AsCuLi₆S₂ (No. 194) / r2SCAN / density 2.64 g/cm3 / formation energy with respect to competing phases 8 meV atom⁻¹ / cohesive energy per atom 3.35 eV atom⁻¹
Ba₂O₆TiZr (No. 25), (001) plane strained biaxially by -3%, remaining dimensions unchanged / rigid-ion Morse (force field) (remark: doubtful) / energy relative to the unstrained structure 36.22 meV atom⁻¹ / average of the two in-plane principal stresses (tension taken as positive) -15.27 GPa
Br₆Cu₂Sn (No. 12) / r2SCAN+rVV10 / volume 28 A^3/atom
(100) GeSc₂Se₂Te₂ surface (No. 44), slab thickness = 8.3 Å / HSE06 / surface IP 4.6 eV
rubidium lead trichloride (RbPbCl₃) (No. 62) / PBEsol / density 4.07 g/cm3
(001) B₂La₃N₃Ni₂ surface (No. 139) / RPBE / RPBE activation energy for H₂ dissociation from the gas phase 0.25 eV / transition-state energy E_TS for dissociative adsorption of H₂ with the RPBE functional 0.25 eV / RPBE energy of H₂ fragments coadsorbed on neighboring sites -0.19 eV
IrRu (No. 166) / PBEsol / density of states within about 0.2 eV of the Fermi energy 0.887 states/eV per atom / mean carrier speed at the Fermi energy 7.055 10⁵ m/s
AsNbRu (No. 216), temperature: 300 / r2SCAN / LTC in the direction of easiest heat flow at 300 K from the phonon Boltzmann equation at the r2SCAN level 38.41 W/m-K / smallest principal value of the lattice thermal conductivity tensor at 300 K from the Boltzmann transport equation with r²SCAN 38.41 W/m-K / κ_L anisotropy (max/min) at 300 K from the r²SCAN phonon BTE 1.00 / mean κ_lat at 300 K with no phonon–isotope scattering (r2SCAN phonon BTE) 40.51 W/m-K / r2SCAN BTE mode-averaged phonon linewidth normalized by frequency at 300 K 0.2 % / relative coherence contribution to the lattice thermal conductivity at 300 K (BTE, r2SCAN) 0.0 %
YHgBr3 (P-3) / r2SCAN+rVV10 / density 5.14 g/cm3 / formation energy with respect to competing phases 53 meV atom⁻¹ / cohesive energy per atom 3.56 eV atom⁻¹
B₂NP (No. 156), under biaxial strain of +1.5% in the (0001) plane / r2SCAN (remark: doubtful) / conduction-band effective mass 0.47 m₀
CN₂Zr₃ (No. 139) / r2SCAN / basal-plane resistivity scaling figure of merit (ρ_0λ) 8.790 10⁻¹⁶ Ω m² / c-axis resistivity–mean free path product 17.23 10⁻¹⁶ Ω m² / Poisson's ratio (Voigt–Reuss–Hill average) 0.217 / aggregate compressional wave velocity V_P 8.330 km/s / v_t (polycrystal) 5.007 km/s / Debye temperature from elastic constants 712.4 K
Th2VN3 (Immm) / r2SCAN+rVV10 / net magnetization 0.0 Bohr magnetons per atom
zinc-blende ZnS, -1.5% uniaxial deformation along [111] / HSE06@PBE / calculated bandgap 3.4 eV; vs experiment: unstrained ZnS (sphalerite, F-43m): band gap = 3.6 eV
ThB2O5 (P21/m) / r2SCAN / density 5.66 g/cm3 / formation energy with respect to competing phases 185 meV atom⁻¹ / cohesive energy per atom 7.07 eV atom⁻¹; vs experiment: ThB2O5 (monoclinic, C2/m): density = 5.502 g/cm³ (calculated from lattice constants, X-ray)
GeN₆P₂Th (No. 1) / r2SCAN, of the electrons alone, at long wavelengths / refr. index 2.410 / refractive index anisotropy (Δn) 0.055
MnBO3 (Pnma) / PBEsol / site magnetic moment (max.) 3.05 μB / saturation magnetic polarisation J_s 0.00 T / absolute spin polarisation at the Fermi level 0.0 % / E(lowest non-FM order) − E(FM) -12 meV per magnetic atom
burnt lime (CaO), under biaxial strain of +2.4% in the (001) plane / HSE06 / calculated bandgap 5.1 eV; vs experiment: unstrained CaO (Fm-3m): band gap = 7.0 eV
SbSr₂ (No. 139) / r2SCAN+rVV10 / density 4.42 g/cm3 / formation energy with respect to competing phases 31 meV atom⁻¹ / cohesive energy per atom 3.27 eV atom⁻¹ / total DOS at the Fermi energy 0.27 per eV per atom
LiOH (P4mm) / r2SCAN+rVV10 / density 1.76 g/cm3 / formation energy with respect to competing phases 94 meV atom⁻¹ / cohesive energy per atom 3.84 eV atom⁻¹; vs experiment: LiOH (P4/nmm): cohesive energy = 1111.1 kJ/mol (298.15 K, atomisation enthalpy at 298 K); LiOH (tetragonal, P4/nmm): density = 1.45 g/cm³
Li₅P₃Zn₂ (No. 156) / LAK / density 2.89 g/cm3
potassium hexachlorohafnate(IV) (K₂HfCl₆) (No. 14) / r2SCAN / formation energy -2.3 eV atom⁻¹; vs experiment: K2HfCl6 (Fm-3m): formation enthalpy = -1957 kJ/mol, or -2.254 eV/atom (298 K)
NaNi₂Si₂ (No. 139) / r2SCAN / density 4.50 g/cm3 / formation energy with respect to competing phases 80 meV atom⁻¹ / cohesive energy per atom 4.24 eV atom⁻¹ / total DOS at the Fermi energy 0.50 per eV per atom
natisite-type lithium titanosilicate, gap: G0W0 / the Bethe-Salpeter equation (on r2SCAN's bands) / lowest singlet exciton binding energy from the Bethe–Salpeter equation 1.690 eV / energy offset ΔE of the lowest optically bright exciton from the lowest singlet state 497 meV / splitting between the lowest singlet and the first non-dark singlet 497 meV / total oscillator strength density of the lowest-lying bright exciton 1.50 per nm³ / oscillator strength of the first bright exciton along its strongest polarization direction 2.3 per nm³ / exciton singlet–triplet splitting 337.8 meV
InAsO4 (I-4) / HSE06 / net magnetization 0.0 Bohr magnetons per atom
AsInTeZn (No. 31) / r2SCAN+rVV10 / volume 28 A^3/atom
calcium subnitride (Ca₂N) (No. 166), under an applied pressure of 3 GPa / PBEsol / density of states within about 0.2 eV of the Fermi energy 0.315 states/eV per atom / mean carrier speed at the Fermi energy 4.333 10⁵ m/s / polarization-averaged intraband plasma energy 2.710 eV / intraband plasma energy for polarisation parallel to the basal plane 3.227 eV / unscreened plasma frequency along c 1.101 eV / ρ_0λ averaged over transport directions 29.38 10⁻¹⁶ Ω m²; vs experiment: Ca2N (R-3m) at ambient pressure: plasma energy = 2.78 eV (Drude-Lorentz fit to reflectivity)
Cu₂Si₂Yb (No. 139) / r2SCAN / electrical resistivity due to phonon scattering at 300 K in the direction of highest conductivity, calculated with r²SCAN 7.30 μΩ-cm / maximum-to-minimum directional resistivity ratio from the r²SCAN functional 1.24 / r2SCAN electron-phonon resistivity at 77 K in the Ziman approximation 1.16 μΩ-cm / phonon-limited temperature coefficient of resistivity α (r2SCAN, 300 K) 0.385 % per K / r2SCAN Drude scattering time τ at 300 K 26.1 fs / r2SCAN plasma frequency 4.73 eV
CLu₂O₂Pt (No. 71) / r2SCAN+rVV10 / photon-energy span of the optically clear window above the lowest-lying plasmon mode 0.00 eV / hyperbolic window width ΔE 2.54 eV / C* 13 / lightness index L* 71 / a* (+ red, − green) 0.00 / b* value 13
Sn3GeTeSe3 (Cm) / PBEsol / formation energy -0.3 eV atom⁻¹
boron monoarsenide (BAs) (No. 194), 2D sheet, thickness of 4 layers / rev-vdW-DF2 (remark: doubtful) / cleaving energy 0.3 J/m^2
2H-carborundum (No. 186) / PBEsol / formation energy -0.3 eV atom⁻¹; vs experiment: SiC (phase not stated): formation enthalpy = -65.3 kJ/mol (298 K)
cubic columbium carbide / PBEsol / EPC constant λ 0.803 / electronic mean free path ℓ at 300 K 4.093 nm; vs experiment: electron–phonon coupling constant = 0.6 (rock salt, powder, by McMillan's formula, specific heat and Tc with McMillan formula)